Computed values

1. Sc4NiIn3 (space group P4/mmm), alternating spin-up and spin-down (110) planes: PBEsol mean atomic volume 20 Å³/atom
2. LuPt2Al2 (space group P4/nmm), +2% uniaxial strain parallel to [110]: PBEsol mean atomic volume 18 Å³/atom
3. InAl2N3 (space group Cmc21): r2SCAN mean atomic volume 12 Å³/atom
4. LaAlTe2 (space group Pm), -2.4% uniaxial strain parallel to [001]: PET-OMat-S (machine-learned potential) mean atomic volume 29 Å³/atom
5. Nb2Re7 (space group P-3m1): TM mean atomic volume 15 Å³/atom
6. CaRh3GaGe (space group P-6m2): HSE06 mean atomic volume 17 Å³/atom
7. Ru2B3 (space group P63/mmc): r2SCAN mean atomic volume 9 Å³/atom; vs measured: volume = 9.36 Å³/atom (diffraction)
8. MnPd5Au6 (space group Cmmm): r2SCAN mean atomic volume 16 Å³/atom
9. CuAlxIn1−xSe2 (x = 0.875) (space group I-42d), disordered solid solution: r2SCAN mean atomic volume 22 Å³/atom
10. HfS2 (space group Cmc21): PET-OMAD-S+D3(BJ) (machine-learned potential) mean atomic volume 21 Å³/atom
11. AlBP2 (space group P-4m2): PET-MAD-S 1.6 (machine-learned potential) mean atomic volume 16 Å³/atom
12. K2BaPbF6 (space group P21/c): r2SCAN mean atomic volume 20 Å³/atom
13. FeIn (space group Cmmm): r2SCAN mean atomic volume 19 Å³/atom
14. CaO2 (space group Cmcm): SevenNet-l3i5 (machine-learned potential) mean atomic volume 14 Å³/atom
15. TaRu5Si4 (space group P4/mmm): r2SCAN mean atomic volume 13 Å³/atom
16. CoIn3Ni4 (space group P4/mmm): PBEsol mean atomic volume 14 Å³/atom
17. Ga2B2As3Sb (space group P3m1): r2SCAN mean atomic volume 19 Å³/atom
18. K2LiRhH6 (space group P-3m1): r2SCAN mean atomic volume 14 Å³/atom
19. C4H6I2N2Zn (space group Cmcm), at 2 gigapascals: rVV10 mean atomic volume 15 Å³/atom; vs measured: C4H6I2N2Zn (Cmcm) at ambient pressure: volume = 17.37 Å³/atom (220 K, diffraction)
20. Fr2NaBiI6 (space group Fm-3m): r2SCAN+rVV10 mean atomic volume 46 Å³/atom
21. Cd6S2SeTe3 (space group Cm): Stillinger-Weber (force field) mean atomic volume 30 Å³/atom
22. BaAg2Cl8 (space group I422): MS0 mean atomic volume 30 Å³/atom
23. HfPt2Zn (space group Fm-3m): r2SCAN mean atomic volume 16 Å³/atom
24. MgV4Pd2 (space group I4/mmm): r2SCAN+rVV10 mean atomic volume 14 Å³/atom